We ran DFT-PBEsol on HfTi3O8 [Immm] and found that its volume is 11 Å³ per atom.
When Li5Au5Zn6In4 [I-4, no. 82] is calculated with DFT-r2SCAN, the volume is 16 Å³ per atom.
We ran DFT-PBE on Ga3BP4 [P-43m] and found that its volume is 19 Å³ per atom.
When HfZr2N3 [I4/mmm, no. 139] is calculated with DFT-PBEsol, the volume is 12 Å³ per atom.
When ZnV2O4 [Fd-3m, no. 227] is calculated with DFT-r2SCAN, the volume is 10 Å³ per atom. In experiments on ZnV2O4 (Fd-3m), the volume is 10.62 Å³/atom (diffraction).
When MoCoP [Pnma] is calculated with DFT-r2SCAN, the volume is 12 Å³ per atom.
We ran r²SCAN+U on MnFeF5 [C2221] and found that its volume is 12 Å³ per atom.
We ran r²SCAN+rVV10 on Ba2Se3S [Fmm2] and found that its volume is 30 Å³ per atom.
We ran DFT-r2SCAN on PaNiGa [P-62m] and found that its volume is 17 Å³ per atom.
We ran DFT-PBE on TiMoBC [Cmcm, no. 63] and found that its volume is 10 Å³ per atom.
When Hf2Ta2NbCN4 [Cm] is calculated with DFT-PBEsol, the volume is 11 Å³ per atom.
We ran DFT-r2SCAN on RbLiO [Cmce, no. 64] and found that its volume is 16 Å³ per atom. When RbLiO (Pnma) is measured, the volume is 17.11 Å³/atom (diffraction).
We ran PET-MAD-S 1.6 (machine-learned potential) on Rb2NaBiF6 [P4/mmm, no. 123] and found that its volume is 19 Å³ per atom. As measured, Rb2NaBiF6 (Fm-3m) has a volume of 18.24 Å³/atom (diffraction).
We ran r²SCAN+U on Fr2MnTeO6 [C2/m, no. 12] and found that its volume is 18 Å³ per atom.
We ran DFT-r2SCAN on Ce2GaB9 [Cmmm] and found that its volume is 12 Å³ per atom.
When AgHgNO3 [Cm, no. 8] is calculated with HSE06+D3, the volume is 15 Å³ per atom.